Crystal  Symmetry  System  Functional  Remark  Result  measured
LaYSi  P4/nmm  -  DFT-r2SCAN  -  formation energy relative to the convex hull 47 meV/atom; cohesive energy 4.85 eV per atom; DOS at EF 0.53 per eV per atom; γ_band 3.75 mJ/(mol K²); mass density 5.00 g/cm3  -
tetragonal LiBeAs  No. 129  -  DFT-r2SCAN  -  S_vib at 50 K 3.9 J/(mol K); S_vib at 100 K 16.2 J/(mol K); S_vib at 200 K 45.0 J/(mol K); S_vib at 298 K 68.4 J/(mol K); S_vib at 600 K 116.1 J/(mol K); S_vib at 1000 K 153.3 J/(mol K)  -
V3Mo2Mn  Cmmm  -  DFT-r2SCAN  -  formation energy relative to the convex hull 43 meV/atom; cohesive energy 4.87 eV per atom; DOS at EF 0.49 per eV per atom; γ_band 6.96 mJ/(mol K²); mass density 7.94 g/cm3  -
Pt5Zn3  Cmmm  -  DFT-r2SCAN  -  formation energy relative to the convex hull 1 meV/atom; cohesive energy 4.60 eV per atom; DOS at EF 0.52 per eV per atom; γ_band 9.76 mJ/(mol K²); mass density 16.76 g/cm3; formation energy per atom including spin-orbit coupling -0.467 eV per atom  -
IrNi  I41/amd  (100) surface, 3.6 Å film  PBEsol+DMFT  -  electronic specific heat coefficient 17.372 mJ/(mol K²)  -
Na3Li3Cr2F12  Ia-3d  -  r²SCAN+U  -  S_vib at 50 K 26 J/(mol K); S_vib at 100 K 110 J/(mol K); S_vib at 200 K 288 J/(mol K); S_vib at 298 K 438 J/(mol K); S_vib at 600 K 748 J/(mol K); S_vib at 1000 K 994 J/(mol K)  -
monoclinic GaAl₂BN₄  No. 4  -  PET-MAD, harmonic, on a structure that the potential relaxed and DFT didn't  -  upper-to-lower edge frequency ratio of the lowest phonon band gap (machine-learning potential, 1 if no gap) 1.03; ZPE (MLIP) 106.9 meV/atom; S_vib (298 K, MLIP) 84.8 J/(mol K)  -
amorphous Al50Nb50 oxide  -  -  r²SCAN+rVV10  a learned potential made the glass  vibrational contribution to the entropy at 300 K 2.01 k_B per atom; phonon zero-point energy 80.6 meV/atom  -
tetragonal Ti₂InAl  No. 123  -1.6% biaxial strain in the (100) plane  PBEsol+DMFT  -  electronic specific heat coefficient 11.424 mJ/(mol K²)  -
cubic FeSi₂  No. 225  -  PBEsol+DMFT  -  electronic specific heat coefficient 9.231 mJ/(mol K²)  -
orthorhombic Hf₂TaTiN₂  No. 38  -  PBEsol+DMFT  -  electronic specific heat coefficient 5.598 mJ/(mol K²)  -
orthorhombic BaAg₁₀In₂  No. 69  -  DFT-r2SCAN  -  formation energy relative to the convex hull 72 meV/atom; cohesive energy 2.81 eV per atom; DOS at EF 0.29 per eV per atom; γ_band 8.8 mJ/(mol K²); mass density 8.94 g/cm3  -
rhombohedral La₃MgRh₈  No. 160  -  DFT-r2SCAN  -  formation energy relative to the convex hull 32 meV/atom; cohesive energy 5.35 eV per atom; DOS at EF 0.62 per eV per atom; γ_band 17.5 mJ/(mol K²); mass density 9.65 g/cm3  -
cubic Cu₆InO₈  No. 225  -  PBEsol+DMFT  -  electronic specific heat coefficient 132.53 mJ/(mol K²)  -
orthorhombic BaHfS₃  No. 62  -  DFT-r2SCAN  -  heat capacity Cv at 50 K 43.0 J/(mol K); heat capacity Cv at 100 K 80.0 J/(mol K); heat capacity Cv at 200 K 108.0 J/(mol K); heat capacity Cv at 298 K 116.5 J/(mol K); heat capacity Cv at 600 K 122.5 J/(mol K); heat capacity Cv at 1000 K 124.0 J/(mol K)  heat capacity 122.3 J/(mol K) (powder, 298.15 K, low-temperature calorimetry)
Pd13Al2  P-1  -  DFT-r2SCAN  -  formation energy relative to the convex hull 19 meV/atom; cohesive energy 4.38 eV per atom; DOS at EF 1.06 per eV per atom; γ_band 37.4 mJ/(mol K²); mass density 10.82 g/cm3  -
MgBeSi2As4  I-4  -  r²SCAN, quasi-harmonic to first order, at constant pressure, with the electrons' part, if any  -  r2SCAN-calculated heat capacity Cp at 300 K 172.8 J/(mol K)  -
rhombohedral Y₄TeS₂  No. 166  -  r²SCAN+rVV10  -  formation energy relative to the convex hull 39 meV/atom; cohesive energy 5.47 eV per atom; DOS at EF 0.33 per eV per atom; γ_band 5.46 mJ/(mol K²); mass density 5.11 g/cm3; formation energy per atom including spin-orbit coupling -1.753 eV per atom  -
non-crystalline silicon oxynitride (N/(N+O) = 0.18)  -  -  r²SCAN+rVV10  a learned potential made the glass  vibrational contribution to the entropy at 300 K 1.55 k_B per atom; phonon zero-point energy 106 meV/atom  -
orthorhombic BaSi₂  -  -  DFT-r2SCAN  -  heat capacity Cv at 50 K 27.0 J/(mol K); heat capacity Cv at 100 K 45.6 J/(mol K); heat capacity Cv at 200 K 61.8 J/(mol K); heat capacity Cv at 298 K 67.8 J/(mol K); heat capacity Cv at 600 K 72.9 J/(mol K); heat capacity Cv at 1000 K 74.1 J/(mol K)  -
ZrTaGe2Sb2  P4mm  -  DFT-r2SCAN  -  formation energy relative to the convex hull 15 meV/atom; cohesive energy 4.85 eV per atom; DOS at EF 0.27 per eV per atom; γ_band 3.84 mJ/(mol K²); mass density 9.12 g/cm3; formation energy per atom including spin-orbit coupling -0.434 eV per atom  -
trigonal Ba₃Ta₂TiO₉  No. 164  -  PBEsol+DMFT  -  electronic specific heat coefficient 14.93 mJ/(mol K²)  -
orthorhombic Ti₅Pb  No. 65  -  PBEsol+DMFT  -  electronic specific heat coefficient 21.420 mJ/(mol K²)  -
orthorhombic MgPd₈Sn₂  No. 71  -  DFT-r2SCAN  -  formation energy relative to the convex hull 38 meV/atom; cohesive energy 4.22 eV per atom; DOS at EF 0.32 per eV per atom; γ_band 8.4 mJ/(mol K²); mass density 10.19 g/cm3; formation energy per atom including spin-orbit coupling -0.483 eV per atom  -
monoclinic Mg₂Pt₃O₈  No. 12  -  DFT-r2SCAN  -  heat capacity Cv at 50 K 27 J/(mol K); heat capacity Cv at 100 K 78 J/(mol K); heat capacity Cv at 200 K 174 J/(mol K); heat capacity Cv at 298 K 234 J/(mol K); heat capacity Cv at 600 K 296 J/(mol K); heat capacity Cv at 1000 K 313 J/(mol K)  -
monoclinic LiClO₄·H₂O  No. 15  -  DFT-r2SCAN  -  S_vib at 50 K 14.4 J/(mol K); S_vib at 100 K 45.0 J/(mol K); S_vib at 200 K 102.6 J/(mol K); S_vib at 298 K 150.3 J/(mol K); S_vib at 600 K 260.1 J/(mol K); S_vib at 1000 K 355.5 J/(mol K)  LiClO4(H2O) (phase not stated): standard entropy 155.2 J/(mol K) (298 K)
rhombohedral CaYSe₂  No. 166  -  r²SCAN+rVV10  -  formation energy relative to the convex hull 16 meV/atom; cohesive energy 5.17 eV per atom; DOS at EF 0.36 per eV per atom; γ_band 3.40 mJ/(mol K²); mass density 4.88 g/cm3  -
rhombohedral FeCo₃  No. 166  -  PBEsol+DMFT  -  electronic specific heat coefficient 59.56 mJ/(mol K²)  -
triclinic Ge₈Se₇S  No. 2  -  r²SCAN+rVV10  -  S_vib at 50 K 91 J/(mol K); S_vib at 100 K 243 J/(mol K); S_vib at 200 K 470 J/(mol K); S_vib at 298 K 619 J/(mol K); S_vib at 600 K 891 J/(mol K); S_vib at 1000 K 1094 J/(mol K)  -
monoclinic CuAl₂CrTi₂S₈  No. 8  -  DFT-r2SCAN  -  S_vib at 50 K 17 J/(mol K); S_vib at 100 K 80 J/(mol K); S_vib at 200 K 223 J/(mol K); S_vib at 298 K 336 J/(mol K); S_vib at 600 K 563 J/(mol K); S_vib at 1000 K 738 J/(mol K)  -
tetragonal CaZnGaAl₂  No. 107  -  DFT-r2SCAN  -  formation energy relative to the convex hull 0.0 meV/atom; cohesive energy 3.13 eV per atom; DOS at EF 0.19 per eV per atom; γ_band 2.25 mJ/(mol K²); mass density 3.97 g/cm3  -
monoclinic Ca₂InBi₆  No. 12  -  r²SCAN+rVV10  -  formation energy relative to the convex hull 121 meV/atom; cohesive energy 2.82 eV per atom; DOS at EF 0.43 per eV per atom; γ_band 9.09 mJ/(mol K²); mass density 8.65 g/cm3; formation energy per atom including spin-orbit coupling -0.346 eV per atom  -